First-principles data

Task: estimate the r2SCAN meta-GGA result for rhombohedral FeCu6Zn12 (R-3).
Answer: calculated electronic band gap 0.00 eV

Q: What does HSE06 hybrid DFT give for triclinic KAlAs2O7 (P-1)?
A: The calculated electronic band gap is 5.45 eV.

Task: estimate the DFT-LDA result for TiMo2S8 (P-3m1).
Answer: calculated electronic band gap 0.20 eV

Q: What does HSE06 hybrid DFT give for rhombohedral Lu2VNiO6 (R-3) (with the lattice vectors of La2VNiO6)?
A: The calculated electronic band gap is 2.65 eV.

Task: estimate the r2SCAN meta-GGA result for monoclinic Al4Pu4O11 (Pm).
Answer: calculated electronic band gap 0.12 eV

Q: What does r2SCAN meta-GGA give for cubic VFeCoGa (F-43m) (biaxially strained by +1.6% in the (001) plane, cell otherwise fixed) (remark: doubtful)?
A: The calculated electronic band gap is 0.00 eV.

Measurements on LiCaAlF6 (P-31c) find an optical gap of 11.07 eV (VUV absorption edge at 112 nm).
Task: estimate the PBE0 result for colquiriite LiCaAlF6.
Answer: calculated electronic band gap 10.89 eV

Task: estimate the HSE06 hybrid DFT result for ScPoI (Pmmn).
Answer: calculated electronic band gap 1.01 eV